Laboratory data

When Tc (hcp, P63/mmc, 2 atoms per cell, 293 K) is measured, the unit cell volume is 28.6 Å³, or 14.30 Å³ per atom.
When Ba5P9 (Fdd2, 112 atoms per cell, diffraction) is measured, the unit cell volume is 3045 Å³, or 27.18 Å³ per atom.
When Ge (Fd-3m, 8 atoms per cell, 298 K) is measured, the unit cell volume is 181.3 Å³, or 22.67 Å³ per atom.
Researchers measured YbAl2Si2 (P-3m1, 5 atoms per cell, powder, X-ray diffraction) and found that its unit cell volume is 103.4 Å³, or 20.68 Å³ per atom.
Researchers measured DySO4F (Pnma, Z = 4, powder X-ray diffraction) and found that its unit cell volume is 371.1 Å³, or 13.26 Å³ per atom.
Researchers measured CaGe2O5 (Pbam, Z = 4, single crystal, 298 K, single-crystal X-ray diffraction) and found that its unit cell volume is 345.2 Å³, or 10.79 Å³ per atom.
Researchers measured SiO2 (C2/m, Z = 24, 30 K, diffraction) and found that its unit cell volume is 1409 Å³, or 19.57 Å³ per atom.
Researchers measured Na4Si23 (Pm-3n, Z = 2, diffraction) and found that its unit cell volume is 1062 Å³, or 19.66 Å³ per atom.
When W2C (α, C6 type, P-3m1, Z = 1, at 33.3 at.% C) is measured, the unit cell volume is 36.88 Å³, or 12.29 Å³ per atom.
Researchers measured CaMgC2O6 (R-3, hexagonal axes, Z = 3, 297 K, diffraction) and found that its unit cell volume is 320.2 Å³, or 10.67 Å³ per atom.
When Bi2Pt (Pa-3, 12 atoms per cell, diffraction) is measured, the unit cell volume is 301.1 Å³, or 25.09 Å³ per atom.
When Tl2NaMoF6 (elpasolite, Fm-3m, 40 atoms per cell, powder diffraction) is measured, the unit cell volume is 647.2 Å³, or 16.18 Å³ per atom.